MnGe2O6 in Pbcn by HSE06 -> K_HSE06 258 GPa, shear modulus (HSE06) 154 GPa, E (HSE06) 384 GPa
CrB4 in Pnnm by HSE06 -> K_HSE06 301 GPa, shear modulus (HSE06) 296 GPa, E (HSE06) 668 GPa; vs observed: bulk modulus 230 GPa (powder, high-pressure X-ray diffraction)
Ba4Be4Si19 in I-43m by HSE06 -> K_HSE06 79 GPa, shear modulus (HSE06) 69 GPa, E (HSE06) 160 GPa